| Compound | Space group | System | Functional | Remark | Cell volume per atom [Å³ per atom] | measured |
|---|---|---|---|---|---|---|
| Li4PbO4 (lithium lead oxide) | Cmcm, orthorhombic | - | DFT-r2SCAN | - | 10.8 | volume = 10.99 Å³/atom (diffraction) |
| PmYU2P4 (promethium yttrium uranium phosphide) | P2/m, monoclinic | - | DFT-r2SCAN | - | 23.4 | - |
| Rh2PtNiAl4 | R-3m | - | OFR2 | - | 13.1 | - |
| Pb2Ti2O5 (lead titanium oxide) | Pmmm, orthorhombic | - | DFT-PBEsol | - | 13.3 | - |
| K2NaInI4 (potassium sodium indium iodide) | P2/m, monoclinic | -0.75% uniaxial strain along [010] | mBEEF | - | 42.7 | - |
| MgCo6GaC2 (magnesium cobalt gallium carbide) | Fm-3m, cubic | spins ferromagnetic | DFT-r2SCAN | doubtful | 10.6 | - |
| Y-Ni-Ga compound Y2Ni2Ga | C2/c, monoclinic | - | DFT-r2SCAN | - | 18.4 | - |
| HfPtCo4 | F-43m | - | DFT-PBEsol | - | 12.5 | - |